Values from experiment

IrTe2 (P-3m1, Z = 1, single crystal, 300 K, single-crystal X-ray diffraction) | lab-measured | cell volume 72.68 Å³
Cs2Pd(ICl2)2 (I4/mmm, 18 atoms per cell) | lab-measured | cell volume 596.7 Å³
Rh (fcc, Fm-3m, 4 atoms per cell) | lab-measured | cell volume 54.61 Å³
Tl (bcc, Im-3m, 2 atoms per cell, above 230 °C) | lab-measured | cell volume 58.14 Å³